Compound, Symmetry, Case, Theory, Remark, Result, observed
Cs2(N3)Br, P4/mbm, -, r2SCAN+rVV10, -, enthalpy of formation -0.86 eV atom⁻¹, -
Pt5PdGe3, Amm2, -, DFT-r2SCAN, -, density ρ 15.59 g/cm^3; mean nearest-neighbour distance 2.495 angstrom; lattice parameter along the a axis 3.547 angstrom; lattice parameter b 11.71 angstrom; lattice parameter c 6.665 angstrom; mean bond length between the Pd site and its 12 nearest neighbours 2.803 angstrom, -
Li3Mn5Cr3O16, Cm, -, r2SCAN+U, -, electron occupation of the 3d subshell per manganese atom 4.8; centre of gravity of the occupied Mn 3d states with respect to the top of the valence band -4.66 eV; electron occupation of the 3d subshell per chromium atom 4.1; centre of gravity of the occupied Cr 3d states with respect to the top of the valence band -2.17 eV; electron occupation of the 2p subshell per oxygen atom 5.0; centre of gravity of the occupied O 2p states with respect to the top of the valence band -3.63 eV, -
YPtP, P6_3/mmc, -, DFT-r2SCAN, -, Y 4d partial density of states at the Fermi level per eV per Y atom 0.77; Pt 5d partial density of states at the Fermi level per eV per Pt atom 0.14; P 3p partial density of states at the Fermi level per eV per P atom 0.13, -
C20H24N4O6, P-1, -, r2SCAN+rVV10 shifted to the HSE06 gap, -, long-wavelength index of refraction 1.69; ε_∞ 2.87; n at 589 nm 1.73; static electronic birefringence 0.274; birefringence at 589 nm 0.302; constringence 30, -
ZnIn2SnO6, R3, negative charge carriers (e⁻), HSE06+SOC, -, "S (600 K, doping 1e+18 cm⁻³) -391 uV/K; S (600 K, doping 1e+19 cm⁻³) -202 uV/K; S (600 K, doping 1e+20 cm⁻³) -64 uV/K", -
AlB5N6, P3m1, -, DFT-HSE06, -, calculated E_g 4.87 eV, -
Ti6PdGaN2, Fm-3m, -, DFT-r2SCAN, -, Ti 3d partial density of states at the Fermi level per eV per Ti atom 1.18; Pd 4d partial density of states at the Fermi level per eV per Pd atom 0.36; Ga 4s partial density of states at the Fermi level per eV per Ga atom 0.003; Ga 4p partial density of states at the Fermi level per eV per Ga atom 0.058; N 2p partial density of states at the Fermi level per eV per N atom 0.030, -
C9H13N3O3, P-1, -, r2SCAN+rVV10, -, NN H–O separation 1.03 angstrom; NN C–H separation 1.08 angstrom; NN C–O separation 1.26 angstrom; NN C–N separation 1.31 angstrom; smallest nitrogen–nitrogen separation d_min 1.35 angstrom, -
BaLa2H8, Immm, -, DFT-r2SCAN, -, electron effective mass m_n* (density of states) 3.4 mₑ; conduction band effective density of states N_c at room temperature 1.6e+20 cm^-3; energy of the next conduction band above the lowest one 1.06 eV; hole eff. mass 0.61 mₑ; density of states effective mass of holes 1.1 mₑ; effective density of states at the valence band edge at room temperature 2.7e+19 cm^-3, -
sinoite (Si2ON2), -, "Ta(Si), at the defect's most favorable μ limit", r2SCAN with HSE06 band edges, -, energy of formation for net charge 0 with the electron chemical potential at the VBM 3.14 eV; energy of formation for net charge -2 with the electron chemical potential at the VBM 13.87 eV; energy of formation for net charge -3 with the electron chemical potential at the VBM 20.19 eV, -
HfZrO4, Pc, "Y(Hf)-Al(Hf), ordered alloy", DFT-HSE06, the host may rearrange around Al_Hf–Y_Hf(0), metastable ε(0/-) − E_v 1.71 eV; metastable E_c − ε(0/-) 3.88 eV, -
TlHgInCl6, P312, -, DFT-r2SCAN, -, lattice parameter along the a axis 6.788 angstrom; lattice parameter c 6.945 angstrom, -
Fe3CoAl4, P4/mmm, -, DFT-r2SCAN, -, net magnetic moment μ 0.00 μ_B/atom, -
Sc4Rh3Ir, I4/mmm, -, DFT-r2SCAN, -, calculated E_g 0.00 eV, -
MnTiSb2O8, Cmmm, -, r2SCAN+U shifted to the HSE06 gap, -, "long-wavelength index of refraction 2.16; ε_∞ 4.65; n at 589 nm 2.42; static electronic birefringence 0.143; birefringence at 589 nm 0.017; E_onset (direct absorption, α = 1/μm) 2.09 eV", -
NbV3O10, P-4m2, -, r2SCAN+rVV10, -, hole eff. mass (ab plane) 2.2 mₑ; hole eff. mass (c direction) 3.2 mₑ, -
AgPbInS3, Cm, -, DFT-HSE06, -, calculated E_g 2.41 eV, -
Li3YAc2Se6, C2/m, -, r2SCAN+rVV10, -, NN Li–Se separation 2.48 angstrom; NN Y–Se separation 2.86 angstrom; NN Ac–Se separation 3.08 angstrom, -
Ag2SO3, P2_1/c, -, r2SCAN+rVV10, -, density ρ 5.75 g/cm^3; energy above the convex hull of competing phases 103 meV/atom; crystal binding energy relative to isolated atoms 3.81 eV atom⁻¹, density = 5.4 g/cm³
MgVO2, R-3m, at 300 K, r2SCAN+U, -, 50% thermal conductivity accumulation frequency at 100 nm grain size 197 cm⁻¹; 90% thermal conductivity accumulation frequency at 100 nm grain size 378 cm⁻¹, -
Cr5Ge3C, P6_3/mcm, -3.6% [0001] uniaxial strain, DFT-PBEsol, -, lattice parameter along the a axis 7.065 angstrom; lattice parameter c 4.731 angstrom; density ρ 7.956 g/cm^3; mean nearest-neighbour distance 2.223 angstrom; shortest C nearest-neighbour distance 1.976 angstrom; longest C–X distance (X = first-shell neighbor) 1.976 angstrom, -
Ba3Sr3Bi2SbCl3, Cm, -, DFT-r2SCAN, -, density ρ 4.777 g/cm^3; mean nearest-neighbour distance 3.298 angstrom; lattice parameter along the a axis 8.539 angstrom; lattice parameter b 14.81 angstrom; lattice parameter c 7.795 angstrom; conventional unit-cell parameter β 111.4 deg, -
LiTaO3, R-3c, -, DFT-HSE06, -, enthalpy of formation -2.82 eV atom⁻¹, "LiTaO3 (rhombohedral, R3c): formation enthalpy = -1416 kJ/mol (powder, 298 K, oxide melt solution calorimetry with thermochemical cycle)"
Ba2Pd4InSb3, P-4m2, -, DFT-r2SCAN, -, R(450 nm) 27 %; R(550 nm) 51 %; R(633 nm) 58 %; R(650 nm) 59 %, -
Ge2Sb2Te5, Cm, negative charge carriers (e⁻), HSE06+SOC, -, "S (900 K, doping 1e+18 cm⁻³) -41 uV/K; S (900 K, doping 1e+19 cm⁻³) -46 uV/K; S (900 K, doping 1e+20 cm⁻³) -80 uV/K; S (900 K, doping 1e+21 cm⁻³) -56 uV/K", -
Cu2AuSiS4, I-42m, -, DFT-r2SCAN, -, density of states at the Fermi level with spin-orbit coupling 0.78 per eV per atom, -
BaZnO2, P3_121, -1.2% [0001] uniaxial strain, DFT-PBEsol, -, static ε_r 14.3, -
La2HfCo, Pnma, -, DFT-r2SCAN, -, V_zz(La) 9.47 ×10²¹ V/m²; EFG asymmetry (La) 0.91; magnitude of the La quadrupole coupling constant 47.1 MHz; highest La NQR frequency 9.21 MHz; V_zz(Hf) -19.2 ×10²¹ V/m²; EFG asymmetry (Hf) 0.24, -
CaAu2Ge2, I4/mmm, -, DFT-r2SCAN, -, hyperbolic window width 0.44 eV; interband ε_2 averaged over 800–2500 nm 23, -
Ba3Cu2O5, Immm, "(114) surface, ending in Cu over BaO", DFT-r2SCAN, -, vertical relaxation of surface copper (negative towards the centre of the slab) -0.56 angstrom, -
Zr2Nb2Zn, I4/mmm, -, DFT-HSE06, -, density of electronic states g(E) within roughly 0.2 eV on either side of the Fermi level 0.974 states/eV per atom, -